* AlB2P2As (space group I-4m2, No. 119): PBE+D3(BJ) (remark: doubtful) mean electron effective mass 0.39 m_e
* In2AlGaS3Se (space group Pm): PBEsol hole mass (harmonic mean over directions) 0.504 m_e, shear modulus (Hill average) 23.12 GPa, Young's modulus (Hill average) 56.63 GPa, highest zone-centre vibration of the computed cell 420.7 cm⁻¹, energy of mixing from In2Ga2S3Se and In2Al2S3Se in the Pm structure -2.381 meV/atom, Poisson's ratio (Hill average) 0.225
* BaTiSi3O9 (space group P63): r2SCAN+rVV10 formation energy -3.2 eV/atom
* LuNbO4 (space group I41/amd, No. 141): PET-OMAD-S (machine-learned potential) lowest optical phonon at the zone centre (negative if imaginary) -68.04 cm⁻¹
* KTl2TaSe4 (space group I-42m, No. 121): r2SCAN+rVV10 volume 31 Å³/atom
* Ag3Zn (space group Pm-3m, No. 221), (111) facet, 6.9 Å thick film: vdW-DF work function 4.1 eV
* Ce2YbHfO6 (space group P21/c): r2SCAN+U calculated band gap 0.2 eV
* cubic Laves phase Al2La (space group Fd-3m): r2SCAN volume 22 Å³/atom
* LiAsF6 (space group R-3, No. 148): r2SCAN, of the electrons alone refractive index 1.411, birefringence 0.000
* IrZnGe (space group P4/nmm, No. 129), nonmagnetic calculation: r2SCAN density 11.51 g/cm³, cohesive energy 4.41 eV/atom, states at Fermi level 0.30 per eV per atom
* CoPd3Al6 (space group P3m1, No. 156): r2SCAN net magnetic moment 0.0 μB/atom
* Be3N2 (space group R3m): HSE06 calculated band gap 4.0 eV; vs experimental value: Be3N2 (Ia-3): band gap 3.8 eV (film, ellipsometry)
* CsCl-type RuGa: PBEsol elastic constant C44 125.0 GPa, Drude plasma energy (mean over directions) 7.534 eV, resistivity times mean free path, ρλ (mean over directions) 5.705 10⁻¹⁶ Ω m², Poisson's ratio (Hill average) 0.302, longitudinal speed of sound in a polycrystal 5.863 km/s, transverse speed of sound in a polycrystal 3.119 km/s
* GaAlP2 (space group P-4m2, No. 115): PET-OMat-S (machine-learned potential) (remark: without LO-TO splitting) highest zone-center phonon frequency 424 cm-1
* CdAs2 (space group I4122, No. 98), at 0.5 gigapascals: PBEsol lattice constant a 7.918 Å, lattice constant c 4.668 Å, density 5.952 g/cm³, mean distance to the nearest neighbour 2.528 Å, shortest distance from Cd to its first shell of neighbours 2.681 Å, longest distance from Cd to its first shell of neighbours 2.681 Å; vs experimental value: CdAs2 (I4122) at ambient pressure: a = 7.954, c = 4.678 Å; CdAs2 (tetragonal, I4122) at ambient pressure: density 5.8 g/cm³
* Cd2ZrF8 (space group I-42m, No. 121): r2SCAN0 volume 13 Å³/atom